## cubic Si(111)/wurtzite-stannite Cu2MgSiSe4(010) interface
r2SCAN+rVV10 with HSE06 band edges results
valence band offset E_v(Si) − E_v(Cu2MgSiSe4): 0.88 eV
conduction band offset E_c(Si) − E_c(Cu2MgSiSe4): -0.12 eV

## Mn2P in P4/nmm
r2SCAN results
remark: not the ground state
minimum optical phonon frequency ω_min at the Γ point (imaginary modes negative): 97.25 cm^-1

## Rb2PbO3 in Cmc21
r2SCAN results
clamped-ion permittivity ε_∞ computed with the r2SCAN functional: 3.45

## Al42.86O42.86N14.29 glass, fluorine-for-nitrogen substitution (F_N), mean over sites, Fermi level at the valence band's top, against F2 molecules and N2 molecules
r2SCAN results
remark: the same calculation in HSE06 failed its lab check in oxides; a learned potential made the glass
defect formation enthalpy in charge state +2: -5.30 eV
defect formation enthalpy in charge state +1: -2.21 eV
defect formation enthalpy in charge state 0: 0.06 eV
defect formation enthalpy in charge state -1: 3.94 eV

## Au5AlBi in P4/mmm
r2SCAN results
plasma energy ħω_p: 6.35 eV
v_F,rms: 9.75 ×10⁵ m/s
λ × ρ_0: 12.4 ×10⁻¹⁶ Ω m²
lowest free-carrier plasma energy: 5.79 eV
ω_p,max: 6.61 eV
resistivity × MFP along the best axis: 11.5 ×10⁻¹⁶ Ω m²

## CaMoO4 in I41/amd
r2SCAN+U, scaled to measurement results
r2SCAN+U-derived photon energy of Mn(II) emission: 2.15 eV

## Nb2AlC MAX phase
HSE06 results
shear modulus of a randomly oriented polycrystal: 124 GPa
polycrystalline elastic modulus E: 304 GPa
Poisson coefficient ν in the isotropic approximation: 0.225
elastic tensor component C11: 330 GPa
elastic tensor component C12: 98.7 GPa
elastic tensor component C13: 121 GPa
observed: shear modulus = 117 GPa (polycrystal, ultrasonic speeds of sound), Young's modulus = 294 GPa (ceramic), Poisson's ratio = 0.21

## BiTeCl/In2Se3-oct bilayer
r2SCAN+rVV10 results
interlayer binding energy per unit area: 10.19 meV Å⁻²
interlayer distance d: 3.348 Å

## Be2CuGaTe4 in I-42m, indium-for-gallium substitution (In_Ga), 1 in 4
PET-MAD-S 1.6 (machine-learned potential) results
substitutional energy: 0.06 eV

## TiIrSi in Pnma
r2SCAN results
density of states at the Fermi energy: 0.75 per eV per atom

## TaV2W2Si10 in I4/mmm
r2SCAN results
interband imaginary permittivity ε″ at 0.5 eV: 49
interband imaginary permittivity ε″ at 0.75 eV: 33
interband imaginary permittivity ε″ at 1 eV: 18
interband imaginary permittivity ε″ at 1.25 eV: 13
interband imaginary permittivity ε″ at 1.5 eV: 9.9
interband imaginary permittivity ε″ at 2 eV: 16

## Y2MgRhO6 in P21/c
PBEsol+U results
strongest IR peak position: 566 cm^-1
IR intensity of the most intense mode: 1042 km/mol
IR intensity summed over all modes: 8614 km/mol
highest polar longitudinal optical phonon frequency: 663 cm^-1